Simulation summary

## ZrTi3Zn (Cmcm)
r2SCAN results
volume: 17.9 A^3/atom

## Pt3Al5 (C2/m)
optPBE-vdW results
mean density of states in a window of roughly ±0.2 eV centred on E_F: 0.298 states/eV per atom

## orthorhombic Sb2Se3(101) on top of tetragonal PrOBr(001)
r2SCAN+rVV10 results
separation work: 0.19 J/m^2
shortest distance across the interface: 3.47 angstrom
interface dipole potential step ΔV: -0.09 eV

## Fe2CoIr5 (I4/mmm)
r2SCAN results
maximum integrated spin magnetization within an atomic sphere: 3.15 Bohr magnetons

## Cs2EuV4O12 (P4/mmm)
r2SCAN results
ρ × λ (worst axis): 190 ×10⁻¹⁶ Ω m²
current spin polarization: 99 %

## glassy AsS
r2SCAN results
remark: a learned potential made the glass
static dielectric constant: 8.519

## ScSeH (P-6m2)
HSE06 results
effective mass of electrons: 0.29 m0

## CuNi2GeO6 (R3), v_{Ni}^{0} (site 1 of 2), 40-atom supercell
r2SCAN results
remark: doubtful: the cells may be in different spin or electronic states, so their differences needn't come from the stated change
spin polarisation near the Fermi level: -4.71 %
net μ_spin per cell: 13.03 Bohr magnetons

## Ti5Al2C2N (R-3m)
r2SCAN results
average Bader volume of Ti: 9.6 Å^3
average Bader volume of Al: 21.9 Å^3
average Bader volume of C: 12.6 Å^3
average Bader volume of N: 11.5 Å^3

## La8Zn2Sn (C2/m)
r2SCAN results
bulk elastic modulus: 38 GPa

## SrVO3Cl (Pnma), temperature: 300 K
r2SCAN results
κ_L: 2.4 W/(m·K)
κ_lat without phonon-isotope scattering: 2.4 W/(m·K)
lattice thermal conductivity at a grain size of 100 nm: 2.2 W/(m·K)
phononic thermal diffusivity: 1.1 mm²/s
C_V: 2.12 MJ/(m³ K)
heat-capacity-weighted anharmonic phonon linewidth as a percentage of frequency: 3.3

## ScPt2In2 (Pmmn)
r2SCAN results
DOS at the Fermi level: 0.46 per eV per atom

## LiGaP2Se6 (P-31c)
r2SCAN+rVV10 results
splitting of the top two valence bands: 0.00 eV

## RhSn2 (I4/mcm), biaxial ε_∥ = +2%, (110) plane
r2SCAN results
perpendicular strain ε_⊥ along the (110) normal: -1.593 %

## Ba3Zn2Si4 (C2/m)
r2SCAN results
average Bader volume of Ba: 28.2 Å^3
average Bader volume of Zn: 20.6 Å^3
average Bader volume of Si: 27.5 Å^3

## Sr2(CN2)I2 (C2/m)
r2SCAN+rVV10 shifted to the HSE06 gap results
refractive index for 589 nm light polarised parallel to the b-axis: 1.85
refractive index (589 nm, 20° from c): 1.85
RI at 589 nm (vibration direction 14° from a): 2.08

## LaMg3Ga2 (Immm)
r2SCAN results
plasma frequency: 2.24 eV
root-mean-square Fermi velocity: 4.70 ×10⁵ m/s
ρ_0 × λ: 48.4 ×10⁻¹⁶ Ω m²
lowest free-carrier plasma energy: 2.08 eV
largest intraband plasma frequency: 2.41 eV
ρλ along the most favorable axis: 43.2 ×10⁻¹⁶ Ω m²

## BaSrTe2 (P4/mmm), uniaxially strained by -1% along [001]
HSE06 results
calculated E_g: 2.37 eV

## PdCu3Al2 (C2/m)
r2SCAN results
R(450 nm): 51 %
R(550 nm): 50 %
R(633 nm): 64 %
R(650 nm): 68 %

## GaOF (P41212)
r2SCAN results
remark: signs depend on the cell's orientation
r41 Pockels coefficient: 0.13 pm/V

## SrZnO2 (Pnma)
a hybrid's calculation of manganese's light (HSE06 ΔSCF on r2SCAN+U's structure, scaled to measurement) results
Mn²⁺ photoluminescence (PL) energy: 2.142 eV

## HfSc5Rh4In6 (Amm2)
PET-OMat-S (machine-learned potential) results
v_t (polycrystal): 2.380 km s⁻¹
Debye temperature derived from elastic moduli: 290.9 K

## Zn3Ga5 (R-3m)
PBEsol results
calculated E_g: 0.00 eV

## ScNi (Cmcm)
r2SCAN results
main component V_zz of the EFG tensor at Sc: -0.57 ×10²¹ V/m²
EFG asymmetry parameter η at the Sc site: 0.95
abs(C_Q) for Sc: 3.01 MHz
max. NQR freq. (Sc): 0.583 MHz
main component V_zz of the EFG tensor at Ni: -4.27 ×10²¹ V/m²
EFG asymmetry parameter η at the Ni site: 0.22